According to DFT-PBEsol, the (100) surface of GaAl4As4Sb (I-4m2) (4.1 Å film) has a γ_surf of 0.61 J/m².

At the r²SCAN+rVV10 level, Al2K3As3 (P2_1/m, #11) shows an electron effective mass along b of 0.27 m₀, an effective electron mass along c* of 0.34 m₀ and a me*[100] of 0.76 m₀.

According to MACE-MPA-0 (machine-learned potential), Y3GaN (Pm-3m) (-0.8% uniaxial strain along [001]) has a strain energy of 0.646 meV atom⁻¹ and a uniaxial stress (+ tensile, − compressive) of -1.220 GPa.

According to r²SCAN+rVV10, a (011)-oriented surface of NbCuK2S4 (Fddd, #70) (terminated by K over S, from the bulk band edges) has a surface EA of 2.14 eV.

At the DFT (LDA) level, Ag substituting for Cd (next to 1 S and 3 Se) in Cd5HgS2Se4 (P3) (1 in 15) (remark: doubtful: the moment doesn't fit the electron count, so bands are partly filled on this k-mesh) shows a total magnetization of the cell of 0.500 Bohr magnetons and a largest atomic spin magnetic moment of 0.064 Bohr magnetons.

According to HSE06 with spin–orbit coupling, Ge7Si25 (P1, #1) has an undoped Seebeck coefficient along the best-conducting direction at 600 K of 158 uV/K, an undoped Seebeck coefficient along the best-conducting direction at 900 K of 80 uV/K, an undoped Seebeck coefficient along the second-best conducting direction at 600 K of -59 uV/K, an undoped Seebeck coefficient along the second-best conducting direction at 900 K of 12 uV/K, an intrinsic Seebeck coefficient along the least conductive principal axis at 600 K of -190 uV/K and an intrinsic Seebeck coefficient along the least conductive principal axis at 900 K of -98 uV/K.

At the MACE-MPA-0 (machine-learned potential) level, Ga6Ir2CeLa (Amm2, #38) shows an average volume per atom of 19.9 Å³/atom.

When Cu3Au (Pm-3m) is measured, the formation enthalpy is -29 kJ/mol (320 K). According to PET-OMat-S (machine-learned potential), Cu3Au (Pmmm, #47) has a ΔEf of -0.03 eV atom⁻¹.

At the BEEF-vdW level, a neutral vacant Pt site (site 1 of 7) in Pt7Ru5 (Cm, #8) (supercell of 36 atoms, under platinum-rich conditions) (remark: doubtful: it includes the strain energy of another functional's geometry) shows a formation energy of 1.10 eV.

At the r²SCAN+U level, a (013)-oriented surface of CrAlMgO4 spinel (Imma, #74) (terminated by a half-occupied layer of Cr over 2 O) shows a change in distance of the outermost Cr atoms from the slab midplane on relaxation of -0.15 Å.

According to r²SCAN+rVV10, the (40-1) surface of Ag2ZrTe3 (C2/m) (ending in Te over half a plane of Ag and Te, from the bulk band edges) has a surface ionisation energy of 4.97 eV.

According to r²SCAN+rVV10 shifted to the HSE06 gap, ZnCdTeSe (I2_12_12_1, #24) has a theoretical offset of the absorption onset above the band gap of 0.06 eV, a direct absorption edge (α = 10 μm⁻¹) of 3.17 eV, an α_dir(589 nm) of 4.1 per μm and an ideal solar cell efficiency η (thickness L = 0.5 μm, direct absorption) of 27.5 %.

At the r²SCAN+rVV10 level, Ca6Sb3O2 (I4/mmm, #139) shows an elastic stiffness C11 of 73.6 GPa, an elastic stiffness C12 of 54.6 GPa, an elastic stiffness C13 of 32.9 GPa, an elastic stiffness C33 of 93.7 GPa, an elastic stiffness C44 of 23.5 GPa and an elastic stiffness C66 of 48.6 GPa.

At the DFT-r2SCAN level, BaTiOF4 (Pbcm) shows an electron mass parallel to the c-axis of 1.9 m₀.

According to DFT-PBEsol, NbKS2 (P6_3/mmc, #194) has a ΔEf of -1.28 eV atom⁻¹.

According to r²SCAN+rVV10, the La2GeI2(0001)/BaF2(111) interface has an ideal work of separation (W_sep) of 0.269 J/m², a shortest interatomic distance across the interface of 3.55 Å and a dipole-induced potential shift at the interface of -0.0611 eV.

According to DFT-r2SCAN, Be4SeTe3 (P-4m2, #115) (under 6 GPa) has a relative volume variation of -7.735 %.

According to DFT-r2SCAN, U3CaP4 (Cmmm, #65) has a L* value of 64, an a* of 1, a CIE b* of -2 and a metric chroma C*ab of 2.

According to DFT-r2SCAN, CuLaRbO3 (C2/m, #12) has a ΔEf of -2.19 eV atom⁻¹.

Experimentally, Gd2O3 (Ia-3) has a band gap of 5.5 eV. According to DFT-HSE06, hexagonal gadolinium sesquioxide (P-3m1, #164) (remark: doubtful: the k-points may have missed a band edge, or a crossing of bands) has a theoretical band-gap energy of 5.58 eV.

According to r²SCAN+U, Ruddlesden-Popper Co2Sr3O7 has a magnetization of 0.47 T and a DOS spin polarization at EF of 99 %.

According to MVS, Ni6CrAs (P4/mmm, #123) (remark: doubtful: the cells may be in different spin or electronic states, so their differences needn't come from the stated change) has an electronic DOS in a window of about ±0.2 eV centered on the Fermi energy of 0.955 states/eV per atom and an electron spin polarization in an energy window around EF of 0.42 %.

At the DFT-r2SCAN level, Ga5Ru3La2 (Ibam, #72) shows a n(Ga 4s) per atom summed over filled states of 1.1, an occupied Ga 4s band center relative to the Fermi level of -6.32 eV, a n(Ga 4p) per atom summed over filled states of 2.0 and an occupied Ga 4p band center relative to the Fermi level of -2.83 eV.

At the SOGGA11 level, a neutral Mo-on-Ag antisite in NbMo5PtAg (Pmm2) (32-atom cell) shows an electronic DOS in a window of about ±0.4 eV centered on the Fermi energy of 0.944 states/eV per atom.

At the DFT-HSE06 level, wesselsite (strontium copper tetrasilicate) shows a largest sphere-integrated Cu moment magnitude of 0.77 Bohr magnetons.

According to r²SCAN+U, Ti2Cu2La2Ra2O11 (P4/mmm, #123) has a n(La 5d) per atom summed over filled states of 1.1, a centre of gravity of the occupied La 5d states with respect to the top of the valence band of -2.83 eV, a n(La 4f) per atom summed over filled states of 0.2, a centre of gravity of the occupied La 4f states with respect to the top of the valence band of -1.66 eV, a n(Cu 3d) per atom summed over filled states of 9.2 and a centre of gravity of the occupied Cu 3d states with respect to the top of the valence band of -3.62 eV.

At the r²SCAN+rVV10 level, the Zr3AlN(010)/In2Si2O7(010) interface (remark: this method failed a lab check: work of separation) shows an ideal work of separation (W_sep) of 3.40 J/m².

At the BEEF-vdW level, Zr3Se2 (I4/mmm, #139) shows a ΔEf of -1.04 eV atom⁻¹.

According to HSE06 with spin–orbit coupling, hole carriers in BiSrF5 (C2/c, #15) has a thermopower at 900 K for a doping level of 1e+18 cm⁻³ of 722 uV/K, a thermopower at 900 K for a doping level of 1e+19 cm⁻³ of 524 uV/K, a thermopower at 900 K for a doping level of 1e+20 cm⁻³ of 325 uV/K and a thermopower at 900 K for a doping level of 1e+21 cm⁻³ of 131 uV/K.

According to r²SCAN+rVV10 with HSE06 band edges, Ag2SO4(001) on top of Ba3Nb2O8(0001) has a valence band discontinuity ΔEv (positive if higher in the film) of 1.43 eV and a conduction band discontinuity ΔEc (positive if higher in the film) of -1.59 eV.

According to r²SCAN+rVV10, amorphous As19Se81 (remark: a learned potential made the glass) has a mean Born effective charge of arsenic of 1.72 e and a mean Born effective charge of selenium of -0.39 e.

At the r²SCAN+U level, RuPdMnO6 (C2/c, #15) shows a hole effective density of states (Nv) at room temperature of 7.5e+19 cm⁻³, a separation of the two highest valence bands in the VBM spin channel of 0.01 eV and an energy distance to the opposite-spin VBM of 0.08 eV.